Task: estimate the r²SCAN+U result for MgMnTeO6 in P-31c (at 600 K).
Answer: third-order anharmonic force in classically sampled thermal configurations as a percent of the harmonic force 17, percentage contribution of four-phonon processes to the scattering of heat-carrying phonons 7 and percentage of lattice thermal conductivity from wave-like tunnelling 7

Q: What does r²SCAN give for orthorhombic IIn2O8Y in Cmmm, no. 65?
A: The convex hull distance ΔE_hull is 63 meV/atom, the atomisation energy per atom is 4.40 eV/atom, the crystallographic density D_x is 6.07 g/cc and the energy of formation including the spin-orbit interaction is -1.651 eV/atom.

Task: estimate the r²SCAN+rVV10 and HSE06 result for tetragonal Al4MnSe8Zn in P-4, no. 81 (remark: signs depend on the cell's orientation).
Answer: piezoelectric matrix element d14 (strain-charge form) 3.1 pC/N, piezoelectric matrix element d15 (strain-charge form) -0.1 pC/N, piezoelectric matrix element d31 (strain-charge form) -0.6 pC/N and piezoelectric matrix element d36 (strain-charge form) 4.3 pC/N

Q: What does r²SCAN + spin-orbit coupling give for electrons as charge carriers in monoclinic B4Ba5F2O10 in C2/c, no. 15?
A: The thermopower at 900 K for a doping level of 1e+18 cm⁻³ is -676 uV/K, the thermopower at 900 K for a doping level of 1e+19 cm⁻³ is -477 uV/K, the thermopower at 900 K for a doping level of 1e+20 cm⁻³ is -280 uV/K and the thermopower at 900 K for a doping level of 1e+21 cm⁻³ is -89 uV/K.

Q: What does r²SCAN give for B2AsP in P-4m2?
A: The mean vibrational wavenumber of the B sublattice is 661 cm⁻¹, the mean vibrational wavenumber of the As sublattice is 248 cm⁻¹ and the mean vibrational wavenumber of the P sublattice is 404 cm⁻¹.

Q: What does SevenNet-0 (machine-learned potential) give for orthorhombic CuFeNi5 in Imm2, no. 44 (remark: without LO-TO splitting)?
A: The highest-frequency Γ mode without LO–TO splitting is 270 cm⁻¹.

Q: What does PBEsol give for rhombohedral CoFe4Nb2Zr in R3m, no. 160 (compare: mixture)?
A: The band gap calculated with the PBEsol functional is 0.00 eV.

Task: estimate the r²SCAN result for tetragonal Hg2Pt in P4/mmm, no. 123.
Answer: volume per atom 22.3 Å³ per atom
In experiments on it, the volume is 21.33 Å³/atom (diffraction).

Q: What does PBEsol give for tetragonal AgAlSiTe4 in I-4, no. 82?
A: The bulk modulus B is 34 GPa.

Task: estimate the r²SCAN with HSE06 band edges result for Mo3Y on amorphous Al2O3 (remark: a learned potential made the glass; doubtful).
Answer: barrier height Φ_Bp 4.82 eV

Q: What does r²SCAN give for Nb3W5 in Im-3m?
A: The plasma energy ħω_p is 7.47 eV, the r.m.s. Fermi speed is 8.98 ×10⁵ m/s and the ρλ is 8.30 ×10⁻¹⁶ Ω m².

Task: estimate the r²SCAN result for hexagonal B8Fe6Nb7 in P6/m, no. 175.
Answer: mean Bader atomic volume of niobium 12.2 Å³, mean Bader atomic volume of iron 11.7 Å³ and mean Bader atomic volume of boron 9.2 Å³

Q: What does r²SCAN+rVV10 give for β-Li3Sb(110) on cubic antiperovskite Ca3PN(110)?
A: The work of separation is 0.960 J m⁻², the shortest distance across the interface is 2.01 Å and the interface dipole barrier is 2.19 eV.

Task: estimate the r²SCAN+rVV10 result for tetragonal Bi2Cu2O4S2Sc in I4/mmm, no. 139.
Answer: R(450 nm) 22 %, R(550 nm) 25 %, R(633 nm) 21 % and R(650 nm) 20 %

Task: estimate the LDA result for the tetragonal ordered Sr0.5Ca0.5Si2 (100) surface in I-4m2, no. 119 (film thickness 8.6 Å).
Answer: electronic density of states near the Fermi level (within about 0.2 eV) 0.336 states/eV per atom

Task: estimate the r²SCAN result for YMgRhSi2 in C2/m.
Answer: EFG tensor eigenvalue V_zz for Rh 4.75 ×10²¹ V/m² and η_Q(Rh) 0.97

Task: estimate the r²SCAN result for monoclinic F4InNaZn in P21/m, no. 11.
Answer: DOS effective mass m_d* of the conduction band 1.0 m0, conduction band effective density of states N_c at 300 K 2.6e+19 cm^-3, ΔE to next CB 1.31 eV, hole mass 3.4 m0, valence-band density-of-states effective mass 3.7 m0 and hole effective density of states (Nv) at 300 K 1.8e+20 cm^-3

Task: estimate the r²SCAN+rVV10 result for amorphous Al0.54B0.46O1.5 (remark: a learned potential made the glass).
Answer: constant-volume specific heat (harmonic approximation, 100 K) 0.266 J g⁻¹ K⁻¹, constant-volume specific heat (harmonic approximation, 150 K) 0.436 J g⁻¹ K⁻¹, constant-volume specific heat (harmonic approximation, 200 K) 0.588 J g⁻¹ K⁻¹, constant-volume specific heat (harmonic approximation, 250 K) 0.718 J g⁻¹ K⁻¹, constant-volume specific heat (harmonic approximation, 300 K) 0.827 J g⁻¹ K⁻¹ and constant-volume specific heat (harmonic approximation, 400 K) 0.990 J g⁻¹ K⁻¹

Q: What does WC give for cubic BaBiNaO6W in F-43m, no. 216?
A: The calculated E_gap is 1.81 eV.

Task: estimate the HSE06 result for In-site Pd (Pd_{In}) in amorphous In0.1429Ga0.1429Zn0.1429O0.5714 (mean value for the sites sampled) (remark: this method missed its lab check; a learned potential made the glass).
Answer: vertical transition level (+1 → 0) relative to the valence band maximum 2.23 eV, vertical defect level below E_c, charge state +1 to 0 0.46 eV, vertical transition level (-1 → 0) relative to the valence band maximum 0.68 eV, vertical defect level below E_c, charge state -1 to 0 2.01 eV, vertical transition level (-2 → -1) relative to the valence band maximum 1.84 eV and vertical defect level below E_c, charge state -2 to -1 0.86 eV

Task: estimate the r²SCAN result for YPtSi3 in I4mm.
Answer: unscreened free-electron (Drude) plasma energy 5.03 eV, minimum principal-axis bare plasma energy ħω_p,min 3.63 eV, energy of the lowest-lying plasmon 17.37 eV, solar absorptance of an opaque sample 42 %, visible transmittance T_vis at a film thickness of 10 nm 19 % and width of the hyperbolic region 0.00 eV

Q: What does r²SCAN give for tetragonal MnPPd4Pt in P4/mmm, no. 123?
A: The absorptive part of the interband relative permittivity at 3 eV is 14 and the absorptive part of the interband relative permittivity at 5 eV is 5.8.

Task: estimate the r²SCAN+U shifted to the HSE06 gap result for triclinic LiMo3O16P3 in P-1, no. 2.
Answer: long-wavelength index of refraction 1.92, electronic contribution to the dielectric constant 3.67, real part of the complex refractive index at 589 nm 1.98, long-wavelength refractive-index anisotropy 0.164, Δn at 589 nm 0.163 and direct absorption onset at α = 1 μm⁻¹ 3.02 eV

Task: estimate the r²SCAN result for trigonal AgF6GaMg in P-31c, no. 163 (at 300 kelvin).
Answer: median velocity of phonons carrying heat along the worst-conducting direction 1.3 km s⁻¹ and median phonon scattering time for heat-carrying modes in the direction of poorest heat conduction 4.9 ps